Simulation summary

Formula & Symmetry & Case & Functional & Remark & Result & expt. \\
\hline
rhombohedral TlAsTe$_{2}$ & R$\bar{3}$m & - & HSE06+D3 & - & net magnetic moment 0.00 μB/atom & - \\
tetragonal BaMg$_{2}$Cd$_{2}$ & P4/nmm & - & r²SCAN & - & computed band gap 0.00 eV & - \\
ThCr2Si2-type YIr$_{2}$Si$_{2}$ & - & - & r²SCAN & - & formation energy -1.18 eV/atom & - \\
tetragonal Rb$_{4}$AgScF$_{10}$ & P4/mmm & - & r2SCAN+rVV10 & - & volume 18.6 Å³/atom & - \\
Cs4CrS4 & I-43m & - & PBE & - & density 1.99 g/cm³; energy above competing phases 53 meV/atom; cohesive energy 3.09 eV/atom & - \\
zinc-blende CdTe & F$\bar{4}$3m & uniaxial strain ε = -2% along [111] & revTPSS & - & hole mass (harmonic mean over directions) 0.190 m_e; energy relative to the unstrained cell 2.079 meV/atom; uniaxial stress, positive in tension -0.923 GPa & unstrained CdTe (zincblende, F-43m): hole mass = 0.63 m_e (300 K) \\
K2TlAsS3 & P213 & - & r2SCAN+rVV10 & - & shear modulus 9.9 GPa; Young's modulus 25 GPa & - \\
half-Heusler ScPdSb & - & - & HSE06 & - & computed band gap 0.50 eV & band gap = 0.23 eV \\
rock-salt MgO & - & biaxially strained by -3.6% in the (111) plane & LAK & - & volume 8.7 Å³/atom & unstrained MgO (Fm-3m): volume = 9.35 Å³/atom (300 K, diffraction) \\
PdSi & - & (100) slab, around 11 Å in thickness & PBE & - & work function 4.84 eV & - \\
face-centered tetragonal In & - & at 0.5 gigapascals & r²SCAN & - & density of states within about 0.2 eV of the Fermi level 0.417 states/eV per atom; mean Fermi velocity 15.89 10⁵ m/s; Drude plasma energy (mean over directions) 10.96 eV; Drude plasma energy (in the basal plane) 11.16 eV; Drude plasma energy (along c) 10.53 eV; resistivity times mean free path, ρλ (mean over directions) 6.993 10⁻¹⁶ Ω m² & In (I4/mmm) at ambient pressure: plasma energy = 10.9 eV (unrestricted Drude plus two-Lorentz fit) \\
orthorhombic Cs$_{2}$As$_{3}$ & Fmmm & - & r2SCAN+rVV10 with independent particles and HSE06's gap & - & electronic permittivity by independent particles 7.11; spread of the onset of absorption between polarisations 0.25 eV; limiting solar efficiency of a film 500 nm thick 20.3 %; absorption coefficient at 589 nm 26.45 per μm & - \\
cubic Zr$_{2}$TcIr & Fm$\bar{3}$m & - & phonons alone in r2SCAN, at 300 K & - & mean free path of electrons at 300 K in r2SCAN 36.1 nm & - \\
rhombohedral Ga$_{2}$O$_{3}$ & R3m & - & PBEsol & - & static dielectric constant 20.6 & Ga2O3 (C2/m): static permittivity = 10 (approximate) \\
NbC & P63/mmc & - & PBE & doubtful & mean Fermi velocity 4.197 10⁵ m/s & - \\
YFe4Zn8 & I4/mmm & - & r²SCAN & - & largest atomic moment 2.68 μB; magnetisation 0.00 T; size of the spin polarisation at Fermi level 0.0 %; lead of parallel spins over the best other order -62 meV per magnetic atom & - \\
cubic Co$_{3}$Sb$_{4}$O$_{6}$F$_{6}$ & I$\bar{4}$3m & - & r²SCAN & - & largest spin moment on one atom 2.720 μB & - \\
GaPO4 & C2 & - & r²SCAN & - & computed least direct gap 5.44 eV & GaPO4 (P3121): band gap = 7.1 eV \\
orthorhombic SrZrO$_{3}$ & Pnma & - & r²SCAN & - & volume 13.9 Å³/atom & volume = 13.79 Å³/atom (diffraction) \\
hexagonal Na$_{2}$MgSn & P6$_{3}$/mmc & - & HSE06 & - & computed least direct gap 0.54 eV & - \\
cubic Tl$_{2}$InReO$_{6}$ & Fm$\bar{3}$m & - & r2SCAN+rVV10 & - & volume 13.4 Å³/atom & - \\
tetragonal Cs$_{2}$Te & P4$_{2}$/mnm & - & HSE06 & - & computed least direct gap 2.02 eV & Cs2Te (Pnma): band gap = 3.3 eV \\
tetragonal RaAl$_{4}$ & I4/mmm & - & r²SCAN & - & volume 24.7 Å³/atom & - \\
rhombohedral RbBr$_{7}$ & R$\bar{3}$m & - & r²SCAN & - & electronic permittivity by r2SCAN 6.22 & - \\
monoclinic Y$_{3}$CuO$_{6}$ & C2/m & - & r2SCAN+rVV10 & - & net magnetic moment 0.00 μB/atom & - \\
CdAl2Se4 & Fd-3m & - & r2SCAN+rVV10 & - & volume 22.6 Å³/atom & CdAl2Se4 (I-4): volume = 25.20 Å³/atom (diffraction) \\
Ti4Ta5C8O2 & P-3m1 & - & r2SCAN+rVV10 & - & formation energy -1.21 eV/atom & - \\
zinc-blende Si$_{0.5}$Ge$_{0.5}$ & - & - & PBE & - & computed band gap 0.61 eV & Si0.5Ge0.5 (alloy, amorphous): optical gap = 1.43 eV (film, hydrogenated a-Si,Ge:H, about 50 at.% Ge, magnetron sputtered, Tauc plot) \\
tetragonal Ni$_{24}$Si$_{8}$C & P4/mmm & non-spin-polarized & r²SCAN & - & formation energy -0.33 eV/atom & - \\
hexagonal LiPt$_{3}$B & P$\bar{6}$2m & - & r²SCAN & - & share of sunlight that a flat surface absorbs 38 %; plasmonic quality −ε1/ε2 at 633 nm 0.19; reflectance at 633 nm 56 %; transmittance of daylight through a film 10 nm thick 25 %; contrast of the reflectance between polarisations at 633 nm 0 points; ratio of the second-greatest to the greatest of the three principal plasma energies 0.50 & - \\
orthorhombic FeN$_{2}$ & Pnnm & - & r²SCAN & - & Young's modulus 366 GPa & - \\
rhombohedral InAlO$_{3}$ & R3m & biaxially strained by -1.2% in the (0001) plane & PW91 & - & energy relative to the unstrained cell 3.391 meV/atom; mean in-plane stress, positive in tension -4.082 GPa & - \\